Simulation summary

## orthorhombic AlSiP₃ in Pnma, absolute temperature 300 K
r²SCAN results
phononic part of the thermal conductivity for heat flow along the crystallographic a axis: 13 W/(m·K)
κ_lat (b axis): 11 W/(m·K)
κph ∥ c: 10 W/(m·K)

## monoclinic GdKGeS₄ in P2₁, absolute temperature 300 K
r2SCAN+rVV10 results
phononic part of the thermal conductivity for heat flow along the crystallographic a axis: 1.5 W/(m·K)
κ_lat (b axis): 1.2 W/(m·K)
κph ∥ c: 0.65 W/(m·K)

## lautite (CuAsS) in Pnma, at 300 K
r²SCAN results
phononic part of the thermal conductivity for heat flow along the crystallographic a axis: 7.8 W/(m·K)
κ_lat (b axis): 9.7 W/(m·K)
κph ∥ c: 8.1 W/(m·K)

## monoclinic Na₂Y₂O₇B₂ in P2₁/c, absolute temperature 300 K
r²SCAN results
phononic part of the thermal conductivity for heat flow along the crystallographic a axis: 1.3 W/(m·K)
κ_lat (b axis): 1.5 W/(m·K)
κph ∥ c: 1.6 W/(m·K)

## diindium pentatelluride(I), absolute temperature 300 K
r2SCAN+rVV10 results
phononic part of the thermal conductivity for heat flow along the crystallographic a axis: 2.9 W/(m·K)
κ_lat (b axis): 0.79 W/(m·K)
κph ∥ c: 0.49 W/(m·K)
experimental value: In2Te5 (C2/c): thermal conductivity 0.916 W/(m K) (in the basal plane, 300 K, less the electrons' part, PPMS two-probe thermal transport), thermal conductivity 0.411 W/(m K) (along c, 300 K, less the electrons' part, PPMS two-probe thermal transport)

## cubic Dy₂Ru₂O₇ (dysprosium ruthenate) in Fd3̄m, absolute temperature 300 K
r²SCAN results
κph: 4.7 W/(m·K)
lattice thermal conductivity κl in the absence of isotopic disorder: 4.7 W/(m·K)
κph with boundary scattering for 100 nm grains: 2.7 W/(m·K)
lattice thermal diffusivity: 1.7 mm²/s
isochoric volumetric heat capacity: 2.71 MJ/(m³ K)
Cv-weighted anharmonic phonon linewidth as % of frequency: 2.9

## hexagonal CoCaOS in P6₃mc, absolute temperature 300 K
r²SCAN results
phononic part of the thermal conductivity for heat flow along the crystallographic a axis: 10 W/(m·K)
κ_lat (b axis): 10 W/(m·K)
κph ∥ c: 6.7 W/(m·K)

## tetragonal AgYTe₂O₈ in I4̄, absolute temperature 600 K
r²SCAN results
κph: 1.4 W/(m·K)
lattice thermal conductivity κl in the absence of isotopic disorder: 1.4 W/(m·K)
κph with boundary scattering for 100 nm grains: 1.3 W/(m·K)
lattice thermal diffusivity: 0.47 mm²/s
isochoric volumetric heat capacity: 2.92 MJ/(m³ K)
Cv-weighted anharmonic phonon linewidth as % of frequency: 6.0

## wurtzite-derived Mg2SbN3 in Cmc21, at 300 K
r²SCAN results
phononic part of the thermal conductivity for heat flow along the crystallographic a axis: 38 W/(m·K)
κ_lat (b axis): 39 W/(m·K)
κph ∥ c: 48 W/(m·K)

## rhombohedral USr₃S₆ in R3̄c, absolute temperature 300 K
r2SCAN+rVV10 results
κph: 1.6 W/(m·K)
lattice thermal conductivity κl in the absence of isotopic disorder: 1.7 W/(m·K)
κph with boundary scattering for 100 nm grains: 1.3 W/(m·K)
lattice thermal diffusivity: 1.1 mm²/s
isochoric volumetric heat capacity: 1.44 MJ/(m³ K)
Cv-weighted anharmonic phonon linewidth as % of frequency: 2.4

## trigonal HfRh₂Ba₃O₉ in P3̄m1, absolute temperature 300 K
r²SCAN results
remark: metallic, and in good metals electrons carry most of the heat; the lattice part leaves out scattering by electrons, so may be too high
κph: 4.3 W/(m·K)
lattice thermal conductivity κl in the absence of isotopic disorder: 4.3 W/(m·K)
κph with boundary scattering for 100 nm grains: 3.0 W/(m·K)
lattice thermal diffusivity: 1.6 mm²/s
isochoric volumetric heat capacity: 2.59 MJ/(m³ K)
Cv-weighted anharmonic phonon linewidth as % of frequency: 3.5

## tetragonal Fe₂Ba₂OSe₂F₂ in I4/mmm, absolute temperature 300 K
r²SCAN results
phononic part of the thermal conductivity for heat flow along the crystallographic a axis: 3.8 W/(m·K)
κ_lat (b axis): 3.8 W/(m·K)
κph ∥ c: 2.0 W/(m·K)

## rhombohedral PdMgSr₃O₆ in R3̄c, absolute temperature 600 K
r²SCAN results
κph: 2.8 W/(m·K)
lattice thermal conductivity κl in the absence of isotopic disorder: 2.8 W/(m·K)
κph with boundary scattering for 100 nm grains: 2.4 W/(m·K)
lattice thermal diffusivity: 0.95 mm²/s
isochoric volumetric heat capacity: 2.92 MJ/(m³ K)
Cv-weighted anharmonic phonon linewidth as % of frequency: 4.3

## MnZrSnO6 in P42nm, at 600 K
r2SCAN+U results
κph: 7.2 W/(m·K)
lattice thermal conductivity κl in the absence of isotopic disorder: 7.2 W/(m·K)
κph with boundary scattering for 100 nm grains: 5.3 W/(m·K)
lattice thermal diffusivity: 2.1 mm²/s
isochoric volumetric heat capacity: 3.34 MJ/(m³ K)
Cv-weighted anharmonic phonon linewidth as % of frequency: 2.9

## tetragonal TiRa₃S₅ in I4/mcm, absolute temperature 300 K
r2SCAN+rVV10 results
phononic part of the thermal conductivity for heat flow along the crystallographic a axis: 0.92 W/(m·K)
κ_lat (b axis): 0.92 W/(m·K)
κph ∥ c: 0.88 W/(m·K)

## BaTe2O6 in Cmcm, at 600 K
r²SCAN results
κph: 1.2 W/(m·K)
lattice thermal conductivity κl in the absence of isotopic disorder: 1.2 W/(m·K)
κph with boundary scattering for 100 nm grains: 1.2 W/(m·K)
lattice thermal diffusivity: 0.46 mm²/s
isochoric volumetric heat capacity: 2.61 MJ/(m³ K)
Cv-weighted anharmonic phonon linewidth as % of frequency: 8.0

## monoclinic PdNa₂O₃ in C2/m, absolute temperature 300 K
r²SCAN results
phononic part of the thermal conductivity for heat flow along the crystallographic a axis: 15 W/(m·K)
κ_lat (b axis): 12 W/(m·K)
κph ∥ c: 7.5 W/(m·K)

## K2Sb4S7 in C2/c, at 300 K
r2SCAN+rVV10 results
κph: 0.66 W/(m·K)
lattice thermal conductivity κl in the absence of isotopic disorder: 0.66 W/(m·K)
κph with boundary scattering for 100 nm grains: 0.58 W/(m·K)
lattice thermal diffusivity: 0.46 mm²/s
isochoric volumetric heat capacity: 1.44 MJ/(m³ K)
Cv-weighted anharmonic phonon linewidth as % of frequency: 4.9

## monoclinic MnB₂O₄ in C2/c, absolute temperature 300 K
r2SCAN+U results
κph: 10 W/(m·K)
lattice thermal conductivity κl in the absence of isotopic disorder: 11 W/(m·K)
κph with boundary scattering for 100 nm grains: 7.6 W/(m·K)
lattice thermal diffusivity: 3.8 mm²/s
isochoric volumetric heat capacity: 2.73 MJ/(m³ K)
Cv-weighted anharmonic phonon linewidth as % of frequency: 1.3

## trigonal AlSiS₃ in P3̄1m, absolute temperature 600 K
r2SCAN+rVV10 results
κph: 6.1 W/(m·K)
lattice thermal conductivity κl in the absence of isotopic disorder: 6.1 W/(m·K)
κph with boundary scattering for 100 nm grains: 4.6 W/(m·K)
lattice thermal diffusivity: 3.0 mm²/s
isochoric volumetric heat capacity: 2.01 MJ/(m³ K)
Cv-weighted anharmonic phonon linewidth as % of frequency: 2.8

## Co2MnAl in Fm-3m, at 300 K
r²SCAN results
remark: metallic, and in good metals electrons carry most of the heat; the lattice part leaves out scattering by electrons, so may be too high
κph: 49 W/(m·K)
lattice thermal conductivity κl in the absence of isotopic disorder: 49 W/(m·K)
κph with boundary scattering for 100 nm grains: 30 W/(m·K)
lattice thermal diffusivity: 15 mm²/s
isochoric volumetric heat capacity: 3.21 MJ/(m³ K)
Cv-weighted anharmonic phonon linewidth as % of frequency: 0.33

## cubic disodium tungstate, absolute temperature 300 K
r²SCAN results
κph: 2.4 W/(m·K)
lattice thermal conductivity κl in the absence of isotopic disorder: 2.5 W/(m·K)
κph with boundary scattering for 100 nm grains: 2.0 W/(m·K)
lattice thermal diffusivity: 1.0 mm²/s
isochoric volumetric heat capacity: 2.41 MJ/(m³ K)
Cv-weighted anharmonic phonon linewidth as % of frequency: 3.1

## monoclinic Al₄Y₂Sr₆O₁₅ in C2, absolute temperature 300 K
r²SCAN results
κph: 1.1 W/(m·K)
lattice thermal conductivity κl in the absence of isotopic disorder: 1.1 W/(m·K)
κph with boundary scattering for 100 nm grains: 1.1 W/(m·K)
lattice thermal diffusivity: 0.50 mm²/s
isochoric volumetric heat capacity: 2.25 MJ/(m³ K)

## Ba2Pt3O8 in R-3m, at 600 K
r²SCAN results
κph: 5.8 W/(m·K)
lattice thermal conductivity κl in the absence of isotopic disorder: 5.8 W/(m·K)
κph with boundary scattering for 100 nm grains: 4.3 W/(m·K)
lattice thermal diffusivity: 2.4 mm²/s
isochoric volumetric heat capacity: 2.47 MJ/(m³ K)
Cv-weighted anharmonic phonon linewidth as % of frequency: 2.1